Calculated properties

- NdPt$_{3}$B [P4mm], n-type conduction: HSE06 Seebeck coefficient S at T = 300 K and doping concentration 1e+18 cm⁻³ 0 uV/K, Seebeck coefficient S at T = 300 K and doping concentration 1e+19 cm⁻³ 0 uV/K, Seebeck coefficient S at T = 300 K and doping concentration 1e+20 cm⁻³ 0 uV/K, Seebeck coefficient S at T = 300 K and doping concentration 1e+21 cm⁻³ -2 uV/K
- Li3Y3HfSe8 [R-3m]: r2SCAN m$_{e}$* 0.59 m_0
- Na(C2H5O2N)(NO3) [Cc]: r2SCAN refractive index for light polarized at θ = 71° from z and φ = 0° from x 1.417, refractive index for light polarized at θ = 19° from z and φ = 180° from x 1.541, n (E ∥ b) 1.557
- dizinc titanate [Imma]: r2SCAN elastic constant C$_{11}$ 258 GPa, elastic constant C$_{12}$ 99.2 GPa, elastic constant C$_{13}$ 151 GPa, elastic constant C$_{22}$ 343 GPa, elastic constant C$_{23}$ 135 GPa, elastic constant C$_{33}$ 227 GPa
- ZnGeF6 [Fm-3m]: HSE06 calculated VBM–CBM gap 6.9 eV
- MnNiIr6 [P4/mmm]: r2SCAN mean atoms-in-molecules (AIM) basin volume for Mn 8.9 Å^3, mean atoms-in-molecules (AIM) basin volume for Ni 9.4 Å^3, mean atoms-in-molecules (AIM) basin volume for Ir 15.2 Å^3
- RhAg2Zn5 [I4/mmm]: r2SCAN CIE 1976 lightness 80, CIELAB a* 7, b* coordinate in CIELAB colour space 6, C* (CIELAB color) 9
- Ag$_{2}$NiGeS$_{4}$ [P1]: r2SCAN E above hull 16 meV per atom, atomisation energy per atom 3.59 eV per atom, mass per unit volume 4.74 g/cm³
- BiScS3 [R3c]: HSE06 calculated VBM–CBM gap 2.5 eV
- Sr$_{2}$Au$_{3}$Si [R-3m]: HSE06 minimum optical phonon frequency ω$_{min}$ at the Γ point (imaginary modes negative) 20.58 1/cm
- argentous fluoride [P6$_{3}$/mmc]: r2SCAN E$_{g}$ (r2SCAN, no SOC) 0.24 eV [expt.: AgF (Fm-3m): band gap = 2.8 eV (4.8 K)]
- ScNi5P2 [Immm]: r2SCAN d ln M/d ln V 3.31, incompressibility K 185 GPa
- dilithium acetylide [Immm]: HSE06 calculated lowest direct bandgap 4.72 eV
- SrCdHf2N4 [R-3m]: r2SCAN+rVV10 mean atomic volume 13 Å^3/atom
- FeH$_{2}$C$_{8}$O$_{8}$F$_{12}$ [P-1]: HSE06 largest sphere-integrated Fe moment magnitude 3.50 μ_B
- HfSeS [P3m1]: HSE06+SOC a-axis Seebeck coefficient α$_{a}$ (undoped, T = 900 K) -29 uV/K, c-axis Seebeck coefficient α$_{c}$ (undoped, T = 900 K) 448 uV/K